hybrid DFT (HSE06) predicts that SrGeO3 [Pm-3m] has a calculated E<sub>g</sub>^dir of 2.73 eV. As measured, SrGeO3 (Pm-3m) has a smallest direct gap of 3.5 eV (cubic perovskite).

r²SCAN+U gives F6 K1 Na2 Ti1 [P1] a calculated E<sub>g</sub>^dir of 2.10 eV.

hybrid DFT (HSE06) gives Bi3 Ga5 O12 [Ia-3d] a calculated E<sub>g</sub>^dir of 4.56 eV and a calculated band-gap energy (incl. SOC) of 3.78 eV.

hybrid DFT (HSE06) predicts that Ce4Y2O11 [P-4m2] has a calculated E<sub>g</sub>^dir of 3.50 eV and a calculated band-gap energy (incl. SOC) of 3.42 eV.

hybrid DFT (HSE06) predicts that Ag2 O3 [Fdd2] has a calculated E<sub>g</sub>^dir of 1.96 eV and a calculated band-gap energy (incl. SOC) of 1.74 eV.

r²SCANh predicts that EuVO4 [I41/amd] (on the r2SCAN structure) has a calculated E<sub>g</sub>^dir of 2.25 eV.

hybrid DFT (HSE06) predicts that Cr1 Na4 O4 [P-1] has a calculated E<sub>g</sub>^dir of 3.41 eV.

hybrid DFT (HSE06) gives RaSrBiAt [R3m] a calculated E<sub>g</sub>^dir of 1.19 eV, a calculated band-gap energy (incl. SOC) of 0.63 eV and a calculated minimum direct band gap with spin-orbit coupling of 0.63 eV.

G0W0 from r²SCAN gives Tl3VS4 [I-43m] (on the r2SCAN+rVV10 structure) a calculated E<sub>g</sub>^dir of 2.90 eV. Measurements on it find a band gap of 1.76 eV (cubic, photoconductivity).

hybrid DFT (HSE06) predicts that SrVI4 [C2/m] has a calculated E<sub>g</sub>^dir of 3.81 eV and a calculated band-gap energy (incl. SOC) of 3.73 eV.

r²SCAN+U predicts that Co1 O7 P2 Zn1 [P-1] has a calculated E<sub>g</sub>^dir of 3.72 eV.

hybrid DFT (HSE06) gives CaZr(AsO4)2 [C2/m] a calculated E<sub>g</sub>^dir of 5.01 eV and a calculated band-gap energy (incl. SOC) of 4.95 eV.

r²SCAN+U predicts that Ac2 Ni1 O8 Os1 [P-1] has a calculated E<sub>g</sub>^dir of 0.63 eV and a calculated band-gap energy (incl. SOC) of 0.53 eV.

hybrid DFT (HSE06) gives C<sub>7</sub>H<sub>7</sub>CuNO<sub>6</sub> [C2/c] a calculated E<sub>g</sub>^dir of 4.21 eV.

hybrid DFT (HSE06) predicts that Tl2YAcS4 [P2/m] has a calculated E<sub>g</sub>^dir of 2.60 eV, a calculated band-gap energy (incl. SOC) of 2.09 eV and a calculated minimum direct band gap with spin-orbit coupling of 2.49 eV.

hybrid DFT (HSE06) predicts that C<sub>7</sub>H<sub>14</sub>O<sub>6</sub>P<sub>2</sub> [C2/c] has a calculated E<sub>g</sub>^dir of 7.50 eV and a calculated band-gap energy (incl. SOC) of 7.49 eV.